Simulation summary

Ga4GeO8(20-1) [C2/m]/CaPtF6(11-20) [R-3] heterojunction; r2SCAN+rVV10 with HSE06 band edges; band offset VBM(Ga4GeO8) − VBM(CaPtF6) 0.706 eV; band offset CBM(Ga4GeO8) − CBM(CaPtF6) 0.308 eV
GaZn3Hf2 (Pmm2, orthorhombic), Au replacing Zn (next to 2 Ga and 1 Zn), site fraction 1/18; DFT-LDA; DOS near E_F (about ±0.4 eV) 0.482 states/eV per atom
SnSe (R-3m); optB88-vdW; V/N 30.7 A^3/atom [experimental value: SnSe (Fm-3m): volume 27.27 Å³/atom (diffraction)]
ordered Ga0.75Al0.25N (Pm, monoclinic), O replacing N, 1b position, fractional coordinates 0.87, 0.5, 0.16; HSE06 hybrid DFT; (0/1+) defect level below the bottom of the conduction band 0.04 eV